K7SrGd2B15O30 (R32, hexagonal axes, Z = 3, 296 K, diffraction) was studied experimentally, and its unit cell volume equals 2308 Å³.